{"formula": "Fe7Sb10O18Cl8", "sg": "P-1", "xc": "r2SCAN+U+rVV10", "spin splitting between the valence band edges [eV]": 0.31, "spin splitting between the conduction band edges [eV]": 0.08}
{"formula": "Ba2Ca3Pd4", "sg": "P21/c", "xc": "r2SCAN", "V/N [Å³ per atom]": 27.4}
{"formula": "RbC4O2N2H3S", "sg": "C2/m", "xc": "HSE06", "computed bandgap energy [eV]": 3.97}
{"formula": "ZnInGaSe3S", "sg": "P1", "case": "CB electrons", "xc": "r2SCAN+SOC", "Seebeck coefficient S at T = 600 K and doping concentration 1e+18 cm⁻³ [μV/K]": -371, "Seebeck coefficient S at T = 600 K and doping concentration 1e+19 cm⁻³ [μV/K]": -186, "Seebeck coefficient S at T = 600 K and doping concentration 1e+20 cm⁻³ [μV/K]": -62}
{"formula": "Nb3In", "sg": "Pm-3n", "case": "at 3 GPa", "xc": "HISS", "computed bandgap energy [eV]": 0.00, "observed": "Nb3In (Pm-3n) at ambient pressure: band gap = 0 eV (a metal, no gap)"}
{"formula": "zinc-blende MgTe", "case": "holes", "xc": "PBEsol on HSE06 bands+SOC", "carrier drift mobility (300 K) [cm² V⁻¹ s⁻¹]": 36, "μw (300 K) [cm² V⁻¹ s⁻¹]": 64, "diffusion coefficient D at room temperature [cm²/s]": 0.93, "transport lifetime τtr at room temperature [fs]": 19, "acoustic phonon contribution to resistivity (to the nearest 5%)": 15, "m*_cond(300 K) [m₀]": 0.93}
{"formula": "La3ScMg2", "sg": "Cmmm", "xc": "r2SCAN", "local magnetic moment on Sc [μ_B]": 0.10}
{"formula": "Sc4Ru3Au", "sg": "P4/mmm", "xc": "r2SCAN", "hyperbolic window width [eV]": 0.00, "mean imaginary dielectric constant ε₂ due to interband transitions at wavelengths of 800 to 2500 nm": 40}